Computed values

At the r2SCAN level, Ni2Ti13 in P-1 shows a principal EFG component Vzz at the Ni site of -3.60 ×10²¹ V/m², an electric field gradient asymmetry η at the nickel nucleus of 0.40, a size of the Ni NMR quadrupolar coupling CQ of 14.1 MHz and a highest ν_NQR(Ni) of 7.23 MHz.
At the r2SCAN+rVV10 level, Bi2SnIn6 in Amm2 shows an average Bader charge of In of 0.18 e, an average Bader charge of Sn of -0.31 e and an average Bader charge of Bi of -0.38 e.
According to r2SCAN+rVV10, Ta2VBi in I4/mcm has a formation energy from the elements of 0.2 eV per atom.
At the r2SCAN with HSE06 band edges level, v_N in Hf2N2Se in P6_3/mmc (in the growth that favours it most) (remark: further charges may be stable) shows a formation energy at the VBM for charge state +3 of -1.22 eV, a formation energy at the VBM for charge state +2 of -1.02 eV, a formation energy at the VBM for charge state +1 of -0.62 eV and a formation energy at the VBM for charge state 0 of 0.83 eV.
At the r2SCAN level, Al8Mn4Ca in I4/mmm shows a ρλ product along the least favorable axis of 40.2 ×10⁻¹⁶ Ω m².
According to LDA, BaCaSn6 in P4/mmm has a B0 of 52 GPa.
According to r2SCAN+rVV10, CsK2As in Fm-3m has a shortest Cs–K bond length of 3.54 Å and a shortest K–As bond length of 3.54 Å.
At the HISS level, InNb3 in P4/mmm shows a calculated VBM–CBM gap of 0.0 eV. When InNb3 (Pm-3n) is measured, the band gap is 0 eV (a metal, no gap).
According to r2SCAN, CdAg2GeS4 in Pna2_1 has a formation energy from the elements of -0.4 eV per atom.
According to r2SCAN shifted to the HSE06 gap, Li2SO4·H2O in P2_1 has a refractive index at 589 nm for light polarized at 40° to a of 1.50, a n(589 nm) at 23° from c of 1.51 and a refractive index along the b axis at 589 nm of 1.52. Experiment gives it a refractive index of 1.488 (at 589 nm, greatest principal value).
At the r2SCAN level, Zr3GeP in P1 (Cm order with 38% unlike pairs) shows a ρ_calc of 6.206 g/cc and a nearest-neighbor distance averaged over all atoms of 2.578 Å.
According to PBEsol+DMFT, GaMn2AgTe4 in I-42m has a max. long-lived d moment (PM state) of 4.811 μB and a maximum instantaneous local moment of a d shell of 4.832 μB.
At the r2SCAN level, MgY3C in Pm-3m shows a formation energy from the elements of -0.3 eV per atom.
At the r2SCAN level, LaSe2O6 in P2_1/c shows an E_above_hull of 95 meV per atom, a cohesive energy of the solid of 4.52 eV per atom and a ρ_calc of 4.44 g/cc.
According to r2SCAN+SOC, Mn4AgSe8 in F-43m has a spin-only saturation magnetization μ₀M_s of 0.52 T.
At the r2SCAN level, amorphous W54Ta38Ir8 (remark: a learned potential made the glass; some cells are partly ordered) shows a density d of 17.8 g/cc.